Calculated properties

We ran DFT (r2SCAN) on La2Mg3Zn (P63/mmc) and found that its formation enthalpy is -0.17 eV per atom.

When VCo2B6 (P6/mmm) is calculated with DFT (r2SCAN), the magnetization M is 0.00 μB/atom.

When an ultrathin sheet of ZnBi2Se4 (#166) (1 layer) is calculated with PBE+D3(BJ), the cleavage energy Ecl is 0.41 J m⁻².

When Sr3(AsO4)2 (#166) is calculated with DFT (r2SCAN), the formation enthalpy is -2.52 eV per atom. In experiments on it, the formation enthalpy is -800.7 kcal/mol (single crystal, 298 K).

We ran DFT (r2SCAN) on HfWSi (#156) and found that its formation enthalpy is 0.07 eV per atom.

When Cs3Ag3As2 (#166) is calculated with DFT (r2SCAN), the computed band-gap energy is 1.70 eV.

When L12 TiPd3 (on the lattice of TiZn3) is calculated with PET-OMat-S (machine-learned potential), the frequency of the lowest Γ-point optical mode (negative values denote imaginary frequencies) is 127.9 cm-1.

When BaBeTiO4 (#147) is calculated with DFT (r2SCAN), the magnetization M is 0.00 μB/atom.

When InAl2N2As (I-4m2) is calculated with DFT (PBEsol), the V/N is 15.6 A^3/atom.

We ran DFT (PBEsol) on CuAu-ordered GaAlAs2 (#115) (+1.6% uniaxial strain along [001]) (remark: doubtful) and found that its electron band mass is 0.07 m_0.

When a neutral C interstitial defect in A15 Ta3Ge (#223) (32-atom cell) is calculated with r2SCAN+SOC, the density of states within about 0.4 eV of the Fermi energy is 0.640 states/eV per atom.

When Li3Ce3BeB2 (P-62m) is calculated with DFT (r2SCAN), the formation enthalpy is 0.14 eV per atom.

When Cu2GaSiPS3 (#31) is calculated with DFT (r2SCAN), the shear modulus is 42 GPa and the tensile modulus is 109 GPa.

When Zr5NiSb3 (#193) is calculated with DFT (r2SCAN), the formation enthalpy is -0.80 eV per atom.

We ran DFT (PBE) on CsSr4Ge5 (#63) and found that its V/N is 31.9 A^3/atom.

When CsCl-type LaMg is calculated with DFT (r2SCAN), the D_calc is 4.30 g/cm3, the energy above the convex hull of competing phases is -8 meV/atom and the cohesive energy per atom is 2.95 eV per atom.

We ran r2SCAN+rVV10 on BaMgSe2 (#36) and found that its ε(0) is 9.7.

When akimotoite (MgSiO3) (at 3 GPa) is calculated with DFT (PBEsol) (remark: without LO-TO splitting), the highest-frequency Γ mode without LO–TO splitting is 790 cm-1. Measurements on MgSiO3 (R-3) at ambient pressure find a highest zone-centre phonon of 802 cm⁻¹ (powder, 293 K, Raman spectroscopy).

We ran PET-MAD-S 1.6 (machine-learned potential) on NbTaMo2 (#225) and found that its frequency of the lowest Γ-point optical mode (negative values denote imaginary frequencies) is 161.9 cm-1.

We ran hybrid DFT (HSE06) on CsNbMoO6 (#76) and found that its computed band-gap energy is 4.13 eV.

When Ba5Pb3 (#140) (no spin) is calculated with DFT (r2SCAN), the V/N is 45.4 A^3/atom.

We ran DFT (r2SCAN) on Zr4V3O9(PO4)3(P2O7) (#2) and found that its computed smallest valence-to-conduction band separation at the same k-point is 3.45 eV.

We ran r2SCAN+D4, from the optical spectrum on Ac2GeTe7 (#35) and found that its Drude plasma frequency is 4.86 eV.

When CdZr(BO3)2 (R-3c) is calculated with DFT (r2SCAN), the computed smallest valence-to-conduction band separation at the same k-point is 4.66 eV.